{"formula": "SnGeTeSe", "sg": "R3m", "xc": "r²SCAN+rVV10", "volume [Å³ per atom]": 27}
{"formula": "Rh6ZnGaSn4", "sg": "P6/mmm", "xc": "MACE-MPA-0 (machine-learned potential)", "volume [Å³ per atom]": 19}
{"formula": "orthorhombic SrYAuS3 (strontium yttrium gold sulfide)", "sg": "#63", "xc": "GGA-PBEsol", "volume [Å³ per atom]": 22}
{"formula": "orthorhombic CaLaPdGa intermetallic", "sg": "#38", "xc": "r²SCAN", "volume [Å³ per atom]": 26}
{"formula": "tetragonal tungstic oxide", "sg": "#130", "case": "uniaxial [110] strain of +3%", "xc": "GGA-PBEsol", "volume [Å³ per atom]": 14, "lab value": "unstrained WO3 (P4/ncc): volume 13.74 Å³/atom (diffraction)"}
{"formula": "tetragonal sodium lanthanum titanate (NaLaTi2O6)", "sg": "#123", "case": "(100)-plane biaxial strain: +1%", "xc": "PET-OMAD-S (machine-learned potential)", "volume [Å³ per atom]": 12}
{"formula": "cubic Fe4Al3Ge (iron aluminum germanide)", "sg": "#229", "xc": "HSE", "remark": "doubtful", "volume [Å³ per atom]": 11}
{"formula": "orthorhombic FeNiSi8 (iron nickel silicide)", "sg": "#65", "xc": "SevenNet-0 (machine-learned potential)", "volume [Å³ per atom]": 14}